Calculations on Sr$_2$P$_2$Se$_6$ (P2$_1$/c) with r2SCAN yield a net magnetic moment μ of 0.00 μ_B/atom. Calculations on UK$_2$CsF$_6$ (R3) with r2SCAN+U yield a net magnetic moment μ of 0.30 μ_B/atom. Calculations on Ba2Fe3IrAs4 (Ibam) with r2SCAN yield a net magnetic moment μ of 0.00 μ_B/atom. Calculations on alpha-Sm (R-3m) with PBEsol (remark: 4f moments left out) yield a net magnetic moment μ of 0.00 μ_B/atom. Experiment gives LaFeO3 (Pnma) a saturation moment per atom of 0.0088 μB (orthorhombic perovskite, single crystal, in a saturating field, weak ferromagnetic moment of canted antiferromagnet). Calculations on orthorhombic LaFeO3 (Pnma) with r2SCAN yield a net magnetic moment μ of 0.00 μ_B/atom. With r2SCAN+rVV10, we obtain for BiSbS (P4/nmm) a net magnetic moment μ of 0.00 μ_B/atom. With r2SCAN+rVV10, we obtain for Ac4CoBr5 (Immm) a net magnetic moment μ of 0.00 μ_B/atom. Calculations on Pd$_2$Li$_2$Si (Fddd) with r2SCAN+rVV10 yield a net magnetic moment μ of 0.00 μ_B/atom. Calculations on VTlCsCl$_6$ (C2) with r2SCAN+U+rVV10 yield a net magnetic moment μ of 0.11 μ_B/atom. With r2SCAN, we obtain for CrTa5S4 (Aem2) (remark: the magnetic order is undecided) a net magnetic moment μ of 0.10 μ_B/atom. Calculations on Ag$_2$Cs$_3$F$_9$ (P$\bar{3}$m1) with r2SCAN yield a net magnetic moment μ of 0.00 μ_B/atom. With SCAN+rVV10, we obtain for Gd$_3$MgO (R$\bar{3}$m) a net magnetic moment μ of 0.00 μ_B/atom. Calculations on CoLa$_4$Ca (P2$_1$/m) with r2SCAN yield a net magnetic moment μ of 0.00 μ_B/atom. Calculations on SnRhSb (F$\bar{4}$3m) with r2SCAN yield a net magnetic moment μ of 0.00 μ_B/atom. With r2SCAN, we obtain for CuNi$_3$Ge$_6$ (I4/mmm) a net magnetic moment μ of 0.00 μ_B/atom. As measured, CoSrO3 (Pm-3m) has a saturation moment per atom of 0.5 μB (cubic perovskite). Calculations on cubic perovskite CoSrO$_3$ (Pm$\bar{3}$m) with r2SCAN+U yield a net magnetic moment μ of 0.58 μ_B/atom.